First-principles data

MnCoIrSi [F-43m]
functional: r2SCAN meta-GGA
largest site-resolved magnetic moment: 3.42 μ_B
saturation magnetization: 1.18 T
absolute value of the spin polarization at EF: 100 %
E(lowest non-FM order) − E(FM): 206 meV per magnetic atom

I4/mmm OsAl2(001) on Fm-3m LiF(100)
functional: r²SCAN+rVV10 with HSE06 band edges
band offset VBM(OsAl2) − VBM(LiF): 6.04 eV
band offset CBM(OsAl2) − CBM(LiF): -4.77 eV

dolerophanite (copper oxysulfate)
functional: DFT (PBEsol)
cell length a: 9.338 Å
unit-cell edge length b: 6.303 Å
cell length c: 7.728 Å
crystallographic angle β: 122.92 °
expt.: a = 9.37, b = 6.319, c = 7.639 Å (on the paper's own axes)

ReAgBr6 [R-3, no. 148]
functional: r²SCAN+rVV10
maximum ρλ over the transport axes: 76.7 ×10⁻¹⁶ Ω m²
current spin polarisation P: 100 %

PdF4 [Fdd2], O on F's site, site 16b at 0.11 0.09 0.26
functional: r²SCAN with HSE06 band edges
(+/0) CTL above the VBM: 0.53 eV
(+/0) CTL below the CBM: 2.44 eV
(0/−) CTL above the VBM: 2.59 eV
(0/−) CTL below the CBM: 0.39 eV

V3CoGe2 [P3m1, no. 156]
functional: PBEsol+DMFT
calculated band-gap energy: 0.00 eV

SnMo3 [P4/mmm, no. 123]
functional: N12
lowest zone-centre optic mode frequency (negative when imaginary): -78.25 cm^-1

ZnS0.125Se0.875/Hg0.5625Zn0.3125Cd0.125S heterojunction, (001) orientation, at the in-plane lattice constant of GaAs
functional: HSE06 + spin-orbit coupling
band offset CBM(Hg0.5625Zn0.3125Cd0.125S) − CBM(ZnS0.125Se0.875): -1.247 eV
band offset VBM(ZnS0.125Se0.875) − VBM(Hg0.5625Zn0.3125Cd0.125S): 0.137 eV
calculated Eg(ZnS0.125Se0.875): 2.362 eV
calculated Eg(Hg0.5625Zn0.3125Cd0.125S): 1.252 eV

Ge3TeSe2 [P-3m1, no. 164]
functional: r²SCAN+rVV10
density ρ: 5.52 g/cm^3
decomposition energy ΔEd (compound minus competing phases): 20 meV/atom
energy of cohesion: 3.51 eV/atom
DOS at the Fermi level: 0.08 per eV per atom

Rb4CeDy3S8 [R-3m]
functional: r²SCAN+rVV10
Dy–S nearest-neighbor distance: 2.76 Å
Ce–S nearest-neighbor distance: 2.85 Å
Rb–S nearest-neighbor distance: 3.26 Å

TiNiBe4 [F-43m]
functional: r2SCAN meta-GGA
saturation magnetization: 0.40 T
spin polarization at the Fermi level: 74 %

Pt5Pd2Hf [Fmmm, no. 69]
functional: r2SCAN meta-GGA
shear modulus of elasticity: 80.0 GPa
modulus of elasticity: 216 GPa
transverse contraction ratio: 0.35
density ρ: 18.2 g/cm^3
inverse volume compressibility: 235 GPa
universal elastic anisotropy index: 0.45

AgCuBa [P-6m2, no. 187]
functional: r2SCAN meta-GGA
Im ε_inter at ħω = 0.5 eV: 24
Im ε_inter at ħω = 0.75 eV: 27
Im ε_inter at ħω = 1 eV: 18
Im ε_inter at ħω = 1.25 eV: 17
Im ε_inter at ħω = 1.5 eV: 22
Im ε_inter at ħω = 2 eV: 12

InYLa2C [P4/mmm, no. 123]
functional: r2SCAN meta-GGA
Im ε_inter at ħω = 0.5 eV: 28
Im ε_inter at ħω = 0.75 eV: 23
Im ε_inter at ħω = 1 eV: 21
Im ε_inter at ħω = 1.25 eV: 22
Im ε_inter at ħω = 1.5 eV: 22
Im ε_inter at ħω = 2 eV: 17

HfAgSi2O7 [C2, no. 5]
functional: r2SCAN meta-GGA
hydrostatic pressure coefficient of the energy gap: 12.3 meV/GPa
calculated hydrostatic deformation potential of the gap (dE_g/dlnV): -1.95 eV
calculated slope of the minimum direct gap vs. ln(V/V0): -1.82 eV
d(log moment)/d(log volume): -0.13
inverse volume compressibility: 159 GPa

ZrSrN2 [P4/nmm, no. 129]
functional: r2SCAN meta-GGA
mean longitudinal optical phonon energy: 49 meV